At the HSE06@PBE level, mercury difluoride in Fm-3m (-0.8% uniaxial strain parallel to [111]) shows a calculated minimum direct energy gap of 2.935 eV.
At the DFT (PBEsol) level, ScZnGeP in P4/nmm shows a volumetric mass density of 5.54 g/cm³ and a total DOS at the Fermi energy of 0.30 per eV per atom.
At the PBE+D3(BJ) level, InVSe4 in Pmn21 (-0.8% biaxial strain in the (001) plane) shows a calculated bandgap of 0.00 eV.
At the r2SCAN meta-GGA level, Ca1 Cl3 Ga1 in R3c shows a magnetization M of 0.00 μ_B/atom.
According to a learned potential, Reuss's bound at 300 K, on a structure that the potential relaxed and DFT didn't, B4 Ba1 Pd12 in Im-3 has a MLFF Reuss bound on the bulk modulus at room temperature of 133.3 GPa.
According to DFT (PBEsol), PtO2 in P42/mnm (on the lattice of SnO2) has an average distance from each atom to its closest neighbor of 2.063 angstrom and a mean bond length between the Pt site and its 6 nearest neighbours of 2.070 angstrom.
At the r2SCAN meta-GGA level, La1 O6 Pd2 in P-31m shows an atomic volume of 13.4 Å3/atom.
At the DFT (PBEsol) level, calcite-type scandium orthoborate (under 3 GPa pressure) (remark: without LO-TO splitting) shows a top zone-centre optical mode of 1229 cm⁻¹.
According to r2SCAN meta-GGA, O8 S3 in P1 has a calculated direct band gap of 5.28 eV.
When HfN (Fm-3m) is measured, the plasma energy is 8.09 eV (film, 295 K, Drude-Lorentz fit to published optical spectra) and the plasma energy is 7.3 eV (film, 295 K, Drude-Lorentz fit to published optical spectra). According to DFT (PBEsol), B1 hafnium(III) nitride (under biaxial strain of +2% in the (001) plane) has a near-Fermi-level density of states (DOS, window half-width ≈ 0.2 eV) of 0.308 states/eV per atom, an average band velocity magnitude at EF of 10.65 10⁵ m/s, a direction-averaged ωp of 9.060 eV, an ωp (basal plane) of 8.976 eV, an unscreened plasma frequency along c of 9.226 eV and a mean ρ0 × λ over crystal directions of 6.716 10⁻¹⁶ Ω m².
According to DFT (PBEsol), the (11-20) facet of C1 Ge5 Si2 in P3m1 (t_film = 9.4 Å) has a surface electron affinity (EA) of 4.59 eV.
According to r²SCAN+rVV10, LiVO3 in Ama2 has a ΔHf of -2.49 eV per atom.
At the r²SCAN+rVV10 level, CsHgScSe3 in P21/m shows a volumetric mass density of 5.72 g/cm³, a ΔE vs. competing phases of 45 meV atom⁻¹ and a cohesion energy of 3.62 eV per atom.
According to r2SCAN meta-GGA, Mg4CuTl5 in P4/m has a magnetization M of 0.00 μ_B/atom.
According to DFT (PBEsol), ordered Mg0.5Zn0.5S0.5Se0.5 in Pmm2 (under biaxial strain of +2.4% in the (010) plane) has an average electron effective mass of 0.17 m_e.
At the DFT (PBEsol) level, LiBiO3 in R-3c (-3% biaxial strain in the (0001) plane, other dimensions held) shows an energy difference ΔE with respect to the unstrained lattice of 22.26 meV atom⁻¹ and a ⟨σ∥⟩ (tension positive) of -10.10 GPa.
According to r²SCAN+U, Li1 Ni2 O4 in Imma has a maximum on-site magnetic moment of 0.95 μB, a μ0M of 0.18 T and a lowest energy among non-FM spin configurations, referenced to FM of 3 meV per magnetic atom.
According to HSE06@PBE, α-CaAlF5 in C2/c has a calculated largest Eg near the Fermi energy of 9.475 eV and a calculated energy of the lowest unoccupied state relative to the highest occupied state of 9.475 eV.
According to DFT (PBE), Cu1 Ir1 in P-6m2 has a lowest optical phonon frequency at Γ (imaginary shown as negative) of 98.66 cm⁻¹.
At the r2SCAN meta-GGA level, Ac1 F6 La1 in Pm-3 shows a volumetric mass density of 7.65 g/cm³, a ΔE vs. competing phases of 109 meV atom⁻¹ and a cohesion energy of 6.02 eV per atom.
Experimentally, AlAs (F-43m) has a highest zone-centre phonon of 363 cm⁻¹ (zinc blende, Raman). According to PBE+D3, aluminium arsenide (remark: without LO-TO splitting) has a top zone-centre optical mode of 353 cm⁻¹.
According to DFT (PBEsol), scheelite-type barium tungsten oxide has an atomic volume of 16.4 Å3/atom.
Measurements on WN (phase not stated) find a Young's modulus of 390 GPa (single crystal). At the DFT (PBEsol) level, tungsten mononitride in P6_3/mmc shows a near-Fermi-level density of states (DOS, window half-width ≈ 0.2 eV) of 0.657 states/eV per atom, an average band velocity magnitude at EF of 4.423 10⁵ m/s, a Hill shear modulus of 117.4 GPa, a Hill-averaged Young's modulus of 320.4 GPa, a single-crystal elastic constant C11 of 600.7 GPa and a single-crystal elastic constant C12 of 281.1 GPa.
According to PBE+D3(BJ), wurtzite cadmium monosulfide (under biaxial strain of +0.5% in the (0001) plane) has an energy difference ΔE with respect to the unstrained lattice of 0.332 meV atom⁻¹ and a ⟨σ∥⟩ (tension positive) of 0.430 GPa.